Ba1 Ce1 Cr1 N4 [P2_1/m] was studied in r²SCAN, where its effective mass of electrons equals 12.00 mₑ.

In experiments on Ag2ZnSnS4 (pirquitasite, I-4), the density is 4.822 g/cm³ (calculated from X-ray cell, X-ray diffraction). Within HSE06+D3, AZTS (Ag2ZnSnS4) [I-42m] is found to have a calculated Eg^dir of 1.46 eV, a calculated Eg (with SOC) of 1.44 eV, a crystallographic density Dx of 4.94 g/cm3 and a decomposition energy (negative if stable) of 18 meV per atom.

Cu1 Li8 N3 [C2/m] was studied in r²SCAN shifted to the HSE06 gap, where its n(0) equals 2.30, its clamped-ion dielectric permittivity ε(∞) equals 5.29, its 589 nm refractive index equals 2.68, its static electronic birefringence equals 0.291, its 589 nm birefringence equals 0.642 and its direct absorption onset at α = 1 μm⁻¹ equals 2.11 eV.

Within r²SCAN, SrAg2GeSeS3 [P1] is found to have an elastic stiffness constant C24 of -5.8 GPa, an elastic stiffness constant C25 of 4.9 GPa, an elastic stiffness constant C26 of -5.1 GPa, an elastic stiffness constant C34 of -9.1 GPa, an elastic stiffness constant C35 of 8.6 GPa and an elastic stiffness constant C36 of -3.3 GPa.

Within r²SCAN, Au4 In3 Sr2 Zn1 [P-4m2] is found to have a reflectance (λ = 450 nm) of 68 %, a reflectance (λ = 550 nm) of 70 %, a reflectance (λ = 633 nm) of 72 % and a reflectance (λ = 650 nm) of 72 %.

Within r²SCAN+U shifted to the HSE06 gap, BiMn2O6 [P-31m] is found to have a calculated E_onset − Eg of 0.57 eV, a direct absorption onset at α = 10 μm⁻¹ of 1.57 eV, an α_direct at λ = 589 nm of 8.5 per μm and a maximum theoretical PV efficiency for a 0.5-micrometer-thick absorber (direct absorption only) of 17.0 %.

Within PET-MAD-S 1.6 (machine-learned potential), Cd3 Pd3 Zn2 [Immm] is found to have a ΔEf of -0.38 eV/atom.

Within r²SCAN, As1 C2 Si1 V4 [P-6m2] is found to have a Vzz(Si) of -6.26 ×10²¹ V/m², an asymmetry parameter η of the Si EFG tensor of 0.00, a Vzz(C) of 0.16 ×10²¹ V/m², an asymmetry parameter η of the C EFG tensor of 0.00, a Vzz(As) of -10.9 ×10²¹ V/m² and an asymmetry parameter η of the As EFG tensor of 0.00.

Pt2 Rh1 Sn4 [C2/m] was studied in HSE06, where its average volume per atom equals 20.7 Å³/atom.

P3 Ti4 [I-43d] was studied in r²SCAN, where its unscreened intraband plasma energy equals 3.02 eV, its energy of the lowest plasmon mode equals 20.38 eV, its negative of the ratio of the real to the imaginary part of the permittivity at 633 nm equals 0.28, its opaque-surface solar absorptance α_sol equals 43 %, its visible transmittance T_vis at a film thickness of 10 nm equals 33 % and its average interband ε₂ between 800 and 2500 nm equals 42.

Sc8PSe3S3 [R-3m] was studied in r²SCAN, where its absolute value of the nuclear quadrupole coupling constant of sulfur equals 0.914 MHz and its highest NQR transition frequency for S equals 0.462 MHz.

Rh2 Si1 Zn1 [Fm-3m] was studied in r²SCAN, where its per-atom electron population of the occupied Rh(4d) states equals 8.6, its occupied Rh 4d band center relative to the Fermi level equals -3.60 eV, its per-atom electron population of the occupied Zn(3d) states equals 10, its occupied Zn 3d band center relative to the Fermi level equals -8.16 eV, its per-atom electron population of the occupied Si(3p) states equals 2.9 and its occupied Si 3p band center relative to the Fermi level equals -5.48 eV.

Au2 Hf1 [I4/mmm] was studied in optB86b-vdW, where its ΔEf equals -0.60 eV/atom.

Within r²SCAN+rVV10, a Cs (100)/NbRh3 (100) stack is found to have a W_sep of 1.33 J/m², a shortest nearest-neighbour distance across the interface of 2.97 Å and a work function difference (Cs minus NbRh3) of -2.64 eV.

B1 F1 N2 Sr2 [Pnma] was studied in an estimate of Ce³⁺'s light (r²SCAN+U ΔSCF and a learned potential's force constants, scaled to measurement), where its estimated Ce³⁺ 5d→4f emission energy equals 2.37 eV.

Fe1 V2 [Cmcm] was studied in optB88-vdW, where its average DOS within approximately ±0.2 eV of the Fermi level equals 1.067 states/eV per atom.

Cs2 F12 Ni1 Pd3 [C2/m] was studied in r²SCAN+U, where its per-atom electron population of the occupied F(2p) states equals 5.6 and its occupied F 2p band centre relative to the VBM equals -4.29 eV.

Ac1 In1 Te2 [R-3m] was studied in r²SCAN with spin–orbit coupling, where its valence-band spin-splitting energy equals 0.00 meV, its valence-band spin-splitting constant equals 0.00 eV Å, its SOC-induced conduction-band spin splitting equals 0.00 meV and its spin-splitting strength α in the conduction band equals 0.00 eV Å.

Within HSE06, Ag1 In2 Zn1 [R-3m] (-1.2% equibiaxial strain in (0001)) is found to have an average volume per atom of 20.5 Å³/atom.

Mg2 O4 Sn1 Zn1 [P2/m] was studied in MACE-MPA-0 (machine-learned potential), where its ΔEf equals -1.88 eV/atom.

Within DD-RSH-CAM, In_S in In1 S6 Sc3 [R3] (Wyckoff site 9b, x = 0.01, y = 0.31, z = 0.1) (remark: further charges may be stable) is found to have a triple donor level (2+/3+) above Ev of 1.78 eV, a triple donor level (2+/3+) below Ec of 0.95 eV, a double donor level (+/2+) above Ev of 1.84 eV, a double donor level (+/2+) below Ec of 0.89 eV, a donor level (0/+) above Ev of 2.71 eV and a donor level (0/+) below Ec of 0.03 eV.

Nb1 Ru1 Zr2 [P4/mmm] was studied in r²SCAN, where its bulk elastic modulus equals 149 GPa.

Within r²SCAN with HSE06 band edges, V_Ti in strontium titanium oxide (SrTiO3) [P4mm] (in the growth limit that most favours this defect) (remark: further charges may be stable; By its imaginary polar vibration the perfect crystal would distort at 0 K, and these numbers are for the undistorted form) is found to have a charge-state +2 formation energy (EF at the VB maximum) of 3.46 eV, a charge-state +1 formation energy (EF at the VB maximum) of 4.30 eV, a charge-state 0 formation energy (EF at the VB maximum) of 5.32 eV, a charge-state -1 formation energy (EF at the VB maximum) of 6.60 eV, a charge-state -2 formation energy (EF at the VB maximum) of 8.18 eV and a charge-state -4 formation energy (EF at the VB maximum) of 9.33 eV.

I-43d Cu15Si4(100) on F-43m ZnTe(100) was studied in r²SCAN+rVV10, where its shortest nearest-neighbour distance across the interface equals 2.39 Å and its dipole potential step across the interface equals 0.369 eV.

Within r²SCAN+rVV10, Ba2 O1 P2 Sr2 [I4/mmm] is found to have an average volume per atom of 28.1 Å³/atom.

Within r²SCAN+rVV10, S1 Se1 Sn3 Te1 [P2_1/m] is found to have an average volume per atom of 28.4 Å³/atom.

Within r²SCAN+U+rVV10 shifted to the HSE06 gap, Tl3Mn2Br3Cl4 [Immm] is found to have a real part of the refractive index for E ∥ a at 589 nm of 2.08, a refractive index for 589 nm light polarised parallel to the b-axis of 2.06 and a c-axis refractive index at 589 nm of 2.10.

B4 La1 O12 Y3 [R32] was studied in r²SCAN with spin–orbit coupling, where its valence-band spin-splitting energy equals 0.00 meV, its SOC-induced conduction-band spin splitting equals 7 meV and its spin-splitting strength α in the conduction band equals 0.06 eV Å.

Pt1 Rh1 V1 W1 [Pmmm] was studied in r²SCAN, where its volume-normalised absorption cross-section of a small spherical particle in water over 400–700 nm equals 9.1 μm²/μm³ and its volume-normalised absorption cross-section of a small spherical particle in water over 700–1350 nm equals 3.5 μm²/μm³.

Holes in Ba1 In2 P2 [P2_1/m] was studied in HSE06 with spin–orbit coupling, where its Seebeck coefficient at 300 K and a carrier concentration of 1e+18 cm⁻³ equals 470 μV/K, its Seebeck coefficient at 300 K and a carrier concentration of 1e+19 cm⁻³ equals 274 μV/K and its Seebeck coefficient at 300 K and a carrier concentration of 1e+20 cm⁻³ equals 104 μV/K.

Within BEEF-vdW, Ca3Zn [P-6m2] is found to have a bulk elastic modulus of 19 GPa.

Ag1 Au1 Sr1 [P-6m2] was studied in r²SCAN, where its Vzz(Sr) equals -0.45 ×10²¹ V/m², its asymmetry parameter η of the Sr EFG tensor equals 0.00, its absolute value of the nuclear quadrupole coupling constant of strontium equals 3.34 MHz, its highest NQR transition frequency for Sr equals 0.556 MHz, its Vzz(Ag) equals 10.0 ×10²¹ V/m² and its asymmetry parameter η of the Ag EFG tensor equals 0.00.